1. rutile VO2: r2SCAN volume per atom 9.7 Å3/atom; vs observed: volume 9.77 Å³/atom (diffraction)
2. cubic Ra2OsH6 (#225): r2SCAN energy above hull (E_hull) 0.0 meV per atom, E_coh 3.36 eV atom⁻¹, theoretical density 7.58 g cm⁻³, DFT+SOC formation energy -0.576 eV atom⁻¹
3. Ti3Ge (P42/n): r2SCAN modulus of elasticity in shear 69 GPa, Young's modulus E 174 GPa
4. orthorhombic Na2Cd2F7 (#65): r2SCAN volume per atom 14.3 Å3/atom